DFT-r2SCAN gives Ti2V3Fe (space group R-3m) a formation energy per atom of -0.07 eV atom⁻¹. When Ti2N (P42/mnm) is measured, the formation enthalpy is -397.4 kJ/mol (handbook value quoted as experimental). SevenNet-0 (machine-learned potential) predicts that hexagonal Ti2N (space group P63/mmc) has a formation energy per atom of -1.06 eV atom⁻¹. PET-OMat-S (machine-learned potential) predicts that rhombohedral ordered Cd0.8Zn0.2Se0.4Te0.6 (space group R3m) has a formation energy per atom of -0.49 eV atom⁻¹. HSE06+D3 predicts that hexagonal WSeS (space group P-6m2) has a formation energy per atom of -0.76 eV atom⁻¹. DFT-r2SCAN gives Pb2As2S5 (space group P21) a formation energy per atom of -0.40 eV atom⁻¹. SevenNet-l3i5 (machine-learned potential) gives Na2H2SSe (space group Pm) (remark: doubtful: it relaxed to a cell whose proportions differ from the given one's by over 8%) a formation energy per atom of -0.61 eV atom⁻¹. SevenNet-l3i5 (machine-learned potential) predicts that tetragonal CaCoRuSiGe (space group P4mm) (1/1 SL) has a formation energy per atom of -0.58 eV atom⁻¹. r2SCAN+rVV10 gives triclinic MnPt2AsF3 (space group P-1) a formation energy per atom of -1.70 eV atom⁻¹. DFT-r2SCAN gives Ba2NF (space group R-3m) a formation energy per atom of -1.97 eV atom⁻¹. Experiment gives ZrO2 (monoclinic, P21/c) a formation enthalpy of -1100.6 kJ/mol (298 K). DFT-PBEsol predicts that orthorhombic ZrO2 (space group Pbcn) has a formation energy per atom of -3.52 eV atom⁻¹. DFT-r2SCAN gives Co3Ir2 (space group R-3m) a formation energy per atom of 0.06 eV atom⁻¹. r2SCAN+rVV10 predicts that monoclinic SrGe2Br6 (space group P21/c) has a formation energy per atom of -1.14 eV atom⁻¹.